r2SCAN+rVV10 predicts that trigonal Sr3Te2Se in P-3m1 has a nearest neighbours (Sr–Se) of 3.18 Å and a nearest neighbours (Sr–Te) of 3.31 Å.

MACE-MPA-0 (machine-learned potential) predicts that orthorhombic Ca2GeO4 in Ama2 has a lowest optical phonon at the zone centre (negative if imaginary) of -59.73 cm⁻¹.

r2SCAN gives the (110) surface plane of cubic manganese aluminum silicide (Mn4Al13Si4) in F-43m (top layer MnAl4, then Si and, on the other side, top layer Mn2Al5Si2, then MnAl4) a mean surface energy of 1.39 J/m² and a mean tensile surface stress averaged over directions of 1.1 N/m.

r2SCAN+rVV10 shifted to the HSE06 gap gives Tl2BiP2S7 in C2/c an onset of direct absorption at 1 per μm of 2.96 eV, a calculated onset above band gap of 0.18 eV, an onset of direct absorption at 10 per μm of 3.19 eV, a direct absorption at 589 nm of 0.00 per μm and an efficiency of an ideal solar cell 0.5 μm thick by direct absorption of 4.8 %.

r2SCAN+SOC gives p-type carriers in orthorhombic ZrOF2 in Pca21 a Seebeck coefficient at 900 K (doping 1e+18 per cm³) of 792 μV/K, a Seebeck coefficient at 900 K (doping 1e+19 per cm³) of 594 μV/K, a Seebeck coefficient at 900 K (doping 1e+20 per cm³) of 396 μV/K and a Seebeck coefficient at 900 K (doping 1e+21 per cm³) of 204 μV/K.

r2SCAN gives orthorhombic W2RhZn intermetallic in Pmma a density of 15.07 g/cm³, an energy above competing phases of 71 meV/atom, a cohesive energy of 5.88 eV/atom and a states at Fermi level of 0.49 per eV per atom.

r2SCAN gives cubic YNi4Pt intermetallic in F-43m a unscreened plasma energy of free electrons of 3.26 eV, a plasmonic quality −ε1/ε2 at 633 nm of 0.32, a sunlight absorbed by an opaque piece of 36 %, a daylight through a 10 nm film of 21 % and a mean interband ε2 from 800 to 2500 nm of 54.

r2SCAN gives tetragonal calcium nickel germanide (CaNiGe) in I41md a colour CIELAB (L*) of 79, a colour CIELAB (a*) of -3, a colour CIELAB (b*) of 3 and a colour CIELAB (C*) of 4.

r2SCAN predicts that trigonal magnesium palladium antimonide (Mg2Pd3Sb) in P-3m1 has a density of states within about 0.2 eV of the Fermi level of 0.348 states/eV per atom, a Drude plasma energy (mean over directions) of 5.899 eV, a Drude plasma energy (in the basal plane) of 5.912 eV, a Drude plasma energy (along c) of 5.872 eV, a resistivity times mean free path, ρλ (mean over directions) of 11.94 10⁻¹⁶ Ω m² and a resistivity times mean free path, ρλ (in the basal plane) of 11.45 10⁻¹⁶ Ω m².

r2SCAN predicts that orthorhombic LuLiSiO4 in Pnma has a mean phonon frequency (Li) of 289 cm-1, a mean phonon frequency (Lu) of 136 cm-1, a mean phonon frequency (Si) of 589 cm-1 and a mean phonon frequency (O) of 481 cm-1.

r2SCAN predicts that Nb2RhPd6 in C2/m has an electrons per atom (filled shells, Nb 4d) of 4.0, a band centre from the Fermi level (filled shells, Nb 4d) of -3.13 eV, an electrons per atom (filled shells, Rh 4d) of 8.3, a band centre from the Fermi level (filled shells, Rh 4d) of -2.92 eV, an electrons per atom (filled shells, Pd 4d) of 9.2 and a band centre from the Fermi level (filled shells, Pd 4d) of -3.28 eV.

HSE06 predicts that the (110) surface plane of monoclinic gadolinium yttrium oxide (Gd11Y5O24) in C2 (top layer GdO2, then O, 2 Y, O, GdO2 and GdO3, from the bulk band edges) has a surface ionization energy of 5.8 eV.

MGGAC predicts that the (110) surface plane of tetragonal MgHf2Ir3 intermetallic in P4/mmm (8.9 Å thin film) has a work function of 4.5 eV.

r2SCAN predicts that a random solid solution of SixTc1−xC (x = 0.933) in F-43m has a volume of 11 Å³/atom.

LDA (VWN) gives rhombohedral sodium silver thallium chloride (NaAg2TlCl6) in R3 a calculated smallest direct gap of 0.634 eV.

r2SCAN+rVV10 predicts that Pt substituting for W in 2H-WSe2 (1 out of 8) has a lattice constant a of 3.360 Å, a lattice constant c of 13.18 Å, a mean distance from the doped site to its 6 nearest neighbours of 2.557 Å and a change in volume per atom of 2.118 %.

PET-MAD-S 1.6 (machine-learned potential) gives the (11-20) surface plane of rhombohedral Mg3Hf2 intermetallic in R-3m (9.5 Å thin film) a surface energy of 1.4 J/m2.

r2SCAN, at 300 K with vibrations gives GdNiAl2 in Cmcm a volume at 300 K with vibrations by r2SCAN of 18.20 Å³ per atom.

LDA gives trigonal ZrTiS2Se2 in P-3m1 (at 6 GPa) a density of states within about 0.2 eV of the Fermi level of 0.230 states/eV per atom.

PBEsol predicts that cubic cobalt rhodium sulfide (CoRh2S4) in Fd-3m has a calculated band gap of 0.0 eV.

PBEsol gives CoAgAl2 in Fm-3m (at 5 GPa) a volume of 13 Å³/atom.

r2SCAN+rVV10 predicts that a bcc K(110)/perovskite LaLuO3(001) stack has a shortest distance across of 2.59 Å and an interface dipole of 0.15 eV.

r2SCAN+rVV10 gives I-4 Cu2ZnSnS4(100) on I4/mmm Sr3Ti2O7(001) a shortest distance across of 2.96 Å.

PBE gives cotunnite-type SnCl2 in Pnma an energy of formation of -1.0 eV/atom. When it is measured, the formation enthalpy is -325.1 kJ/mol (298 K, tabulated standard enthalpy of formation).